DFT results

- hexagonal La3MgAlSe7 (P6_3, #173): r2SCAN+rVV10 shear modulus 26.2 GPa, Young's modulus 67.4 GPa, Poisson ratio 0.29, density 5.47 g/cm³, hydrostatic bulk modulus 52.3 GPa, universal anisotropy index 1.0
- tetragonal CuAuIn2Te4 (I-42m, #121): r2SCAN+rVV10 mean on site force constant (Cu) 69 N/m, mean on site force constant (Au) 49 N/m, mean on site force constant (In) 109 N/m, mean on site force constant (Te) 119 N/m
- tetragonal Hf2ZrGeO8 (I-42m, #121): DFT (r2SCAN) powder d 2.21 pm/V, largest d with pump and harmonic polarised alike 3.02 pm/V, Miller ratio 0.047 pm/V
- hexagonal Sr3AlN3 (P6_3/m, #176): GW (G₀W₀@HSE06) calculated band gap 1.8 eV
- LiPtCd2 (Fm-3m): DFT (r2SCAN) plasma frequency 7.74 eV, rms Fermi velocity 11.3 ×10⁵ m/s, resistivity times mean free path 9.59 ×10⁻¹⁶ Ω m²
- orthorhombic CaNb2O4 (Pbcm, #57), temperature: 300 K: DFT (r2SCAN) lattice thermal conductivity 26 W/(m K), isotopically pure lattice thermal conductivity 27 W/(m K), lattice thermal conductivity in 100 nm grains 14 W/(m K), lattice thermal diffusivity 10 mm²/s, isochoric heat capacity 2.48 MJ/(m³ K), heat capacity weighted anharmonic linewidth percent of frequency 0.55
- tetragonal UPu4O10 (I4/m, #87): r2SCAN+U energy above hull 2 meV/atom, density 11.47 g/cm³
- Mg2SiO4 (Fd-3m), -1.2% biaxial strain in the (001) plane: MACE-MPA-0+D3(BJ) (machine-learned potential) volume 9 Å³/atom; vs measured: unstrained Mg2SiO4 (Fd-3m): volume 9.36 Å³/atom (diffraction)
- beta-gold monoselenide: rev-vdW-DF2 calculated band gap 0.0 eV; vs measured: band gap 0.6 eV (α, bulk)
- Mg6Pt5Ag (P2/m), (001) surface, 20.5 Å film: PET-OMAD-S (machine-learned potential) surface energy 1.2 J/m2
- cubic RuRhZnSn (F-43m, #216): MACE-MPA-0 (machine-learned potential) lowest optical phonon at the zone centre (negative if imaginary) 159.7 cm⁻¹
- orthorhombic gallium niobate (Cmcm, #63): HSE06+BSE binding energy of the lowest direct exciton 1.032 eV, energy of the lowest bright exciton 4.580 eV, refractive index at 589 nm with excitons 2.032
- NaGaSi2O6 (C2/c): Boltzmann equation in r2SCAN share of the lattice thermal conductivity that is tunnelling between modes at 300 K by the Boltzmann equation in r2SCAN 7.46 %, ratio of the best direction's lattice thermal conductivity to the worst's at 300 K by the Boltzmann equation in r2SCAN 1.66, lattice thermal conductivity in its worst direction at 300 K by the Boltzmann equation in r2SCAN 5.59 W/(m K), mean width of the phonons, as a share of their frequency, at 300 K by the Boltzmann equation in r2SCAN 1.68 %, mean lattice thermal conductivity in r2SCAN at 300 K 6.9 W/(m K)
- tetragonal Zr4MnRh3 (P4/mmm, #123): MACE-MPA-0 (machine-learned potential) lowest optical phonon at the zone centre (negative if imaginary) 50.11 cm⁻¹
- AlSiP (P3m1): evGW0@PBEsol calculated band gap 1.6 eV
- rhombohedral arsenic trioxide (R3m, #160), uniaxial strain ε = -1% along [1-100]: rVV10 (remark: doubtful: it relaxed to a cell whose proportions differ from the given one's by over 8%) mean electron effective mass 0.43 m_e
- InSiTe3 (P-31m), +1.6% biaxial strain in the (0001) plane: MACE-MPA-0+D3(BJ) (machine-learned potential) volume 31 Å³/atom
- In3Al3NP5 (P3m1), at 1.5 GPa: N12 lowest optical phonon at the zone centre (negative if imaginary) 38.74 cm⁻¹
- monoclinic La3Rh4Si2 (C2/m, #12): DFT (r2SCAN) absorption of a small sphere in water (400 to 700 nm) 14 μm²/μm³, absorption of a small sphere in water (700 to 1350 nm) 4.6 μm²/μm³
- rhombohedral BaSrO2 (R-3m, #166), antisite Ba on the Sr sublattice (BaSr): r2SCAN with HSE06 band edges transition level above valence band (+1/0) 0.68 eV, transition level below conduction band (+1/0) 3.33 eV
- monoclinic Ba4NaCuO6 (C2/m, #12): hybrid DFT (HSE06) (remark: doubtful) hole mass (harmonic mean over directions) 1.145 m_e
- trigonal Co8NiAg (P3m1, #156): SevenNet-0 (machine-learned potential) formation energy 0.1 eV/atom
- triclinic C7H12ClO6P (P-1, #2): hybrid DFT (HSE06) calculated band gap 5.3 eV
- triclinic LaY5Sc2O12 (P1, #1): HSE06+BSE (remark: doubtful) binding energy of the lowest direct exciton 0.684 eV, energy of the lowest bright exciton 5.375 eV
- orthorhombic SBr (Aea2, #41), 6 GPa: PBEsol+D3 lowest optical phonon at the zone centre (negative if imaginary) 57.59 cm⁻¹
- tetragonal Hf3Te2 (I4/mmm, #139): Eliashberg theory (on r2SCAN's linear response, with PBEsol's spin-orbit correction) Sommerfeld coefficient γ in r2SCAN, with any correction for spin-orbit coupling 5.85 mJ/(mol K²), superconducting temperature by anisotropic Eliashberg theory in r2SCAN, with any correction for spin-orbit coupling 0.3 K, electron-phonon coupling λ 0.37, superconducting temperature by isotropic Eliashberg theory 0.0 K, product of λ and the phonons' mean square energy in r2SCAN, with any correction for spin-orbit coupling 43 meV², logarithmic mean energy of the phonons that couple in r2SCAN, with any correction for spin-orbit coupling 8.7 meV
- monoclinic Li2V18O39 (C2/m, #12): r2SCAN+U calculated band gap 0.0 eV
- hexagonal MgAu5 (P-62m, #189): DFT (r2SCAN) colour CIELAB (L*) 91, colour CIELAB (a*) -3, colour CIELAB (b*) 21, colour CIELAB (C*) 21
- trigonal CaMgZn2Ga2 (P-3m1, #164): DFT (r2SCAN) quadrupole coupling size (Mg) 0.665 MHz, highest NQR line (Mg) 0.200 MHz, field gradient Vzz (Zn) 5.89 ×10²¹ V/m², field gradient's asymmetry (Zn) 0.00, quadrupole coupling size (Zn) 17.4 MHz, highest NQR line (Zn) 5.22 MHz
- trigonal Hf2TiS6 (P-3m1, #164), -2% (0001) biaxial strain: MACE-MPA-0+D3(BJ) (machine-learned potential) (remark: without LO-TO splitting) highest zone-center phonon frequency 360 cm-1
- hexagonal pentacopper silicide (P-62m, #189): PET-OMat-S (machine-learned potential) bulk modulus 141 GPa
- P42/mnm MnO2(100) on R3m CsGeI3(11-20): r2SCAN+rVV10 work of separation 0.409 J/m², shortest distance across 2.83 Å, interface dipole 1.24 eV